Experiment gives HgTe (F-43m) a volume of 33.50 Å³/atom (diffraction).
Task: estimate the r²SCAN result for mercury telluride (HgTe) (space group P4/mcc).
Answer: volume 42.4 Å³/atom

Task: estimate the MACE-MPA-0+D3(BJ) (machine-learned potential) result for NaTlSe2 (space group R-3m).
Answer: energy of formation -0.58 eV/atom

Q: What does r²SCAN give for NpHS (space group P-6m2)?
A: The largest atomic moment is 3.20 μB, the magnetisation is 0.00 T and the lead of parallel spins over the best other order is -214 meV per magnetic atom.

Task: estimate the LDA against the same mixture result for Zr2Ni3Si (space group P63/mmc) (compare: mixture).
Answer: energy in LDA above the mixture of its competing phases 44 meV per atom

As measured, MgZnO2 (alloy, P63mc) has a band gap of 4.5 eV (film).
Q: What does PW91 give for MgZnO2 (space group P-4m2) (-1.6% biaxial strain in the (100) plane)?
A: The calculated band gap is 1.97 eV.

Q: What does SevenNet-0 (machine-learned potential) give for Ti3ZrN4 (space group P-6m2)?
A: The volume is 10.3 Å³/atom.

Q: What does r²SCAN give for Li2CrH4 (space group I4/mmm)?
A: The density is 1.69 g/cm³ and the cohesive energy is 2.40 eV/atom.

Task: estimate the r²SCAN+D4 result for (C4H6N2Br)Br (space group P2_1/m).
Answer: volume 14.4 Å³/atom

Experiment gives GeTe (Fm-3m) a volume of 27.16 Å³/atom (diffraction).
Task: estimate the PET-OMat-S (machine-learned potential) result for α-germanium telluride.
Answer: volume 28.4 Å³/atom

Task: estimate the GGA-PBEsol result for Ti2Ag (space group I4/mmm) (+3% biaxial strain in the (001) plane).
Answer: strain normal to the (001) plane -4.335 %

Q: What does PET-MAD-S 1.6 (machine-learned potential) give for GaAlN2 (space group R3m) (+1.6% biaxial strain in the (0001) plane)?
A: The energy relative to the unstrained cell is 8.219 meV/atom and the mean in-plane stress, positive in tension is 7.316 GPa.

Task: estimate the HSE result for ZrICl (space group P-6m2).
Answer: calculated least direct gap 1.13 eV